AgCu2MnS4 (space group I-42m, #121) by HSE06 -> computed band gap 0.00 eV
FeP2O7 (space group P-1, #2) by r²SCAN+U -> energy above hull 120 meV/atom, density 2.96 g/cm³
SrSi7P10 (space group P1, #1), at 300 K by r2SCAN -> lattice thermal conductivity 1.8 W/(m K), isotopically pure lattice thermal conductivity 1.8 W/(m K), lattice thermal conductivity in 100 nm grains 1.5 W/(m K), lattice thermal diffusivity 1.1 mm²/s, isochoric heat capacity 1.67 MJ/(m³ K), heat capacity weighted anharmonic linewidth percent of frequency 1.7
cubic double perovskite Sr2AlNbO6 by HLE17 -> onset of strong absorption (10 per μm) 3.988 eV, reflectance at 589 nm 14.00 %, refractive index at 589 nm 2.196, extinction coefficient at 589 nm 0.000, refractive index at 193 nm 1.454, extinction coefficient at 193 nm 0.267
Fm-3m Au(111) on P4/mmm TiAl(101) by r²SCAN+rVV10 -> work of separation 3.41 J/m², shortest distance across 2.72 Å, contact potential 0.98 eV
YScRh (space group Pnma, #62) by r2SCAN -> colour CIELAB (L*) 74, colour CIELAB (a*) 3, colour CIELAB (b*) -1, colour CIELAB (C*) 4
Y2FeGaC (space group P4/mmm, #123) by r2SCAN -> interband ε2 (3 eV) 12, interband ε2 (5 eV) 5.0
Rb2FeF5 (space group P4/mmm, #123), -1.5% uniaxial strain along [001] by PBEsol -> volume 18.8 Å³ per atom [measured: unstrained Rb2FeF5 (Pnma): volume 16.48 Å³/atom (diffraction)]
K3LuCl6 (space group R-3, #148) by r²SCAN+rVV10 -> formation energy -2.46 eV per atom
RbCd(NO2)3 (space group R3, #146) by r2SCAN -> largest longitudinal e 0.19 C/m², largest longitudinal d 6.5 pC/N, largest shear d 12.7 pC/N, size of hydrostatic d 1.0 pC/N, largest longitudinal g 111 mV m/N, largest thickness coupling k2 1.1 %
MnPtPdAl (space group F-43m, #216), at 4 GPa by PBEsol -> net magnetic moment 1.01 μB per atom
BaPt2Ga (space group Pmmn, #59) by r2SCAN -> resistivity times mean free path along worst axis 94.8 ×10⁻¹⁶ Ω m²